Values from experiment

[lab-measured] Ba3UFeSe6 (K4CdCl6 type, R-3c, hexagonal axes, 66 atoms per cell): cell volume V = 1880 Å³
[lab-measured] CaAs (P-62m, Z = 6, diffraction): cell volume V = 316.6 Å³
[lab-measured] Fe3O4 (Fd-3m, Z = 8): cell volume V = 591.9 Å³
[lab-measured] Ca(BeN)2 (I4/mcm, Z = 4, diffraction): cell volume V = 212.8 Å³
[lab-measured] H6PtC6N2Cl2 (P21/c, 68 atoms per cell, 293 K, diffraction): cell volume V = 844.4 Å³
[lab-measured] FeI2 (trigonal layered CdI2-type, P-3m1, 3 atoms per cell, 300 K, powder X-ray diffraction): cell volume V = 95.92 Å³
[lab-measured] MgCo (Fd-3m, 96 atoms per cell, diffraction): cell volume V = 1495 Å³
[lab-measured] YMn6Ge6 (P6/mmm, 13 atoms per cell): cell volume V = 193.4 Å³
[lab-measured] KC10 (Im-3, 132 atoms per cell, diffraction): cell volume V = 1478 Å³
[lab-measured] AgNO3 (Pbca, Z = 8, diffraction): cell volume V = 518.6 Å³
[lab-measured] PrNiO3 (Pnma, Z = 4, diffraction): cell volume V = 222.3 Å³
[lab-measured] Ag2C2O3N5H8S2Cl (P-1, Z = 2, 173 K, diffraction): cell volume V = 562.8 Å³
[lab-measured] Pb5Cl(PO4)3 (pyromorphite, P63/m, Z = 2): cell volume V = 627.6 Å³
[lab-measured] InSb (zincblende, F-43m, 8 atoms per cell, 298 K): cell volume V = 271.3 Å³
[lab-measured] FeCoSn (P63/mmc, 6 atoms per cell, polycrystal, 295 K, powder X-ray diffraction): cell volume V = 79.14 Å³
[lab-measured] Rb2NbCl6 (K2PtCl6 type, Fm-3m, Z = 4): cell volume V = 1014 Å³
[lab-measured] Mg2Cu3SbO6 (R-3c, hexagonal axes, Z = 6): cell volume V = 849 Å³
[lab-measured] HgTe (zincblende, F-43m, 8 atoms per cell, 298 K): cell volume V = 269.8 Å³
[lab-measured] SrNdCuS3 (Pnma, Z = 4, single crystal, single-crystal X-ray diffraction): cell volume V = 518.6 Å³
[lab-measured] YRhIn5 (tetragonal HoCoGa5-type, P4/mmm, 7 atoms per cell, 300 K, powder XRD): cell volume V = 157.1 Å³
[lab-measured] Co2Al5 (D8_11 (Co2Al5 type), P63/mmc, 28 atoms per cell): cell volume V = 385.7 Å³
[lab-measured] AlSb (zincblende, F-43m, Z = 4, 300 K): cell volume V = 231.2 Å³
[lab-measured] As2Pb2S5 (P21, Z = 8, diffraction): cell volume V = 1702 Å³
[lab-measured] C8H9NO3 (P-1, 42 atoms per cell, 150 K, diffraction): cell volume V = 383.3 Å³